Crystal	Symmetry	System	Functional	Remark	Result	lab value
BaCF2O3Zn	P63/m, no. 176	Al_Zn center	r2SCAN with HSE06 band edges	-	charge-state transition level (0/1+) referenced to the VBM 6.06 eV; charge-state transition level (0/1+) under the CBM 1.08 eV; charge-state transition level (1−/0) referenced to the VBM 6.15 eV; charge-state transition level (1−/0) under the CBM 1.00 eV	-
Br4Cl2OsRb2	C2/m, no. 12	-	r2SCAN+rVV10	-	average spin moment per Os atom including induced moments 2 Bohr magnetons	-
Nb5PbSe8	C2/m, no. 12	-	r2SCAN	the magnetic order is undecided	magnetic moment per atom 0.0 Bohr magnetons per atom	-
Cu2LaNi	R3m, no. 160	-	r2SCAN	-	average volume per atom 18 Å³ per atom	-
InAsO4	Pnma	at 600 K	r2SCAN	-	κ_lat 2.5 W m-1 K-1; isotopically pure lattice thermal conductivity 2.5 W m-1 K-1; lattice thermal conductivity at a crystallite size of 100 nm 2.0 W m-1 K-1; thermal diffusivity α (lattice only) 0.89 mm²/s; C_V/V 2.80 MJ/(m³ K); heat-capacity-weighted relative anharmonic linewidth (% of phonon frequency) 5.1	-
fluoranil (C6O2F4)	P21/c, no. 14	-	r2SCAN+rVV10	-	bulk modulus divided by modulus of rigidity 2.63; longitudinal wave speed c_L 3.21 km/s; transverse elastic wave velocity v_t 1.61 km/s; Debye velocity 1.81 km/s; T_Debye 239 K; minimum lattice thermal conductivity κ_min 0.70 W m-1 K-1	-
lithium yttrium borohydride (LiY(BH4)4)	P-42m, no. 111	-	r2SCAN+rVV10 and r2SCAN	-	wavenumber ν̃ of the most intense IR line 2354 cm-1; band strength A of the most intense IR absorption 682 km/mol; total infrared intensity 5349 km/mol; highest infrared-active longitudinal optical mode frequency 2579 cm-1	-
AlHf2Pt2Sb	I-42d, no. 122	holes	HSE06 + spin-orbit coupling	-	Seebeck coefficient S at T = 600 K and doping concentration 1e+18 cm⁻³ 657 uV/K; Seebeck coefficient S at T = 600 K and doping concentration 1e+19 cm⁻³ 459 uV/K; Seebeck coefficient S at T = 600 K and doping concentration 1e+20 cm⁻³ 264 uV/K; Seebeck coefficient S at T = 600 K and doping concentration 1e+21 cm⁻³ 94 uV/K	-
BaCa3Ni	Pmn21	-	r2SCAN+rVV10	-	R(450 nm) 57 %; R(550 nm) 61 %; R(633 nm) 62 %; R(650 nm) 61 %	-
Sb2Te5	Fdd2, no. 43	-	PBEsol	-	enthalpy of formation 0.1 eV/atom	-
C13H20ClGaN2O2	P-1, no. 2	-	r2SCAN + spin-orbit coupling	-	E_g (r2SCAN+SOC) 3.15 eV	-
PbRb2Se4Th	P2/m, no. 10	-	r2SCAN + spin-orbit coupling	-	VB spin splitting 0.00 meV; k-linear spin-splitting coefficient of the valence band 0.00 eV Å; CB spin splitting 0.00 meV; conduction band spin splitting parameter α_c 0.00 eV Å	-
Sr2PI	R-3m	-	HSE06	-	enthalpy of formation -1.6 eV/atom	-
zinc diphosphide (ZnP2)	Pna21, no. 33	with the lattice vectors of HgP2	LDA	-	calculated E_g^dir 1.503 eV	unstrained ZnP2 (P41212): smallest direct gap 2.46 eV (optical spectra)
bromine nitrate (NO3Br)	P212121, no. 19	holes	HSE06 + spin-orbit coupling	-	Seebeck coefficient S at T = 600 K and doping concentration 1e+18 cm⁻³ 685 uV/K; Seebeck coefficient S at T = 600 K and doping concentration 1e+19 cm⁻³ 487 uV/K; Seebeck coefficient S at T = 600 K and doping concentration 1e+20 cm⁻³ 293 uV/K; Seebeck coefficient S at T = 600 K and doping concentration 1e+21 cm⁻³ 133 uV/K	-
ScTeI	Pmmn	-	rev-vdW-DF2	-	magnetic moment per atom 0.0 Bohr magnetons per atom	-
LiNbO3-type MgTiO3	R3c	Nb on Ti's site	DD-RSH-CAM	-	charge-state transition level (0/1+) referenced to the VBM 4.98 eV; charge-state transition level (0/1+) under the CBM 1.48 eV	-
NiPdSi2	P21/m, no. 11	-	r2SCAN	-	phonon cutoff energy 51 meV	-
ordered Mn2CoGe0.5Si0.5	P-4m2, no. 115	-	r2SCAN	-	stiffness matrix element C11 223 GPa; stiffness matrix element C12 87.1 GPa; stiffness matrix element C13 101 GPa; stiffness matrix element C33 202 GPa; stiffness matrix element C44 101 GPa; stiffness matrix element C66 99.7 GPa	-
Ga2MgPd4Sc	R-3m, no. 166	-	r2SCAN	metallic, and in good metals electrons carry most of the heat	bulk modulus divided by modulus of rigidity 3.66; longitudinal wave speed c_L 4.68 km/s; transverse elastic wave velocity v_t 2.10 km/s; Debye velocity 2.36 km/s; T_Debye 283 K; minimum lattice thermal conductivity κ_min 0.80 W m-1 K-1	-
ordered Cd0.6Zn0.4Se0.8Te0.2	Imm2, no. 44	-	PBEsol	-	speed of sound (shear waves, polycrystal) 1.827 km/s; θ_D from elastic constants 204.5 K	-
Li2O4Rb2Sn	C2/m, no. 12	-	r2SCAN	-	average partial charge on rubidium by Bader partitioning 0.82 e; average partial charge on lithium by Bader partitioning 0.87 e; average partial charge on tin by Bader partitioning 2.41 e; average partial charge on oxygen by Bader partitioning -1.45 e	-
W5Se4S6	R3m	-	r2SCAN+D4	-	enthalpy of formation -0.8 eV/atom	-
P2/c YTaO4(001) on Fm-3m CdF2(110)	-	-	r2SCAN+rVV10 with HSE06 band edges	-	valence-band offset (YTaO4 minus CdF2) 2.00 eV; conduction-band offset (YTaO4 minus CdF2) 2.41 eV	-
Ga4Ni2Y	I4/mmm, no. 139	-	SevenNet-l3i5 (machine-learned potential)	-	frequency of the lowest Γ-point optical mode (negative values denote imaginary frequencies) 59.30 cm-1	-
BaCaHfZrO6	F-43m	-	r2SCAN	-	average partial charge on barium by Bader partitioning 1.57 e; average partial charge on calcium by Bader partitioning 1.67 e; average partial charge on hafnium by Bader partitioning 2.69 e; average partial charge on zirconium by Bader partitioning 2.66 e; average partial charge on oxygen by Bader partitioning -1.43 e	-
Zn8Se3Te5	P3m1	-	PBEsol	-	average volume per atom 26 Å³ per atom	-
CdCu3O12Ti4	Im-3, no. 204	-	HSEsol	-	spin moment per Cu atom 0.72 Bohr magnetons	-
hafnium disulfide (HfS2)	Fd-3m, no. 227	-	PBEsol	-	modulus of rigidity (Hill average) 31.51 GPa; VRH Young's modulus 76.99 GPa; c11 75.86 GPa; c12 31.23 GPa; c44 39.70 GPa; highest Gamma-point phonon wavenumber of the calculated cell 330.1 cm-1	-
KPN2	Fd-3m	-	PBEsol	without LO-TO splitting	maximum zone-center phonon frequency (no LO-TO splitting) 1319 cm-1	-
IO8P2Rb	C2/m, no. 12	-	r2SCAN shifted to the HSE06 gap + spin-orbit coupling	-	refractive index at 589 nm in a direction 31° from the a axis 1.90; refractive index at 589 nm for light polarized along b 2.02; refractive index at 25° from [001] at a wavelength of 589 nm 2.04	-
B2Li4Si	P-6m2, no. 187	-	r2SCAN	-	second-highest principal plasma energy divided by the highest 1; flat-surface solar absorptance 35 %; luminous transmittance in daylight (10 nm film) 57 %; Q_LSP (−ε′/ε″) at 633 nm 1.59; R at 633 nm 62 %; ΔR between polarizations at 633 nm 63 points	-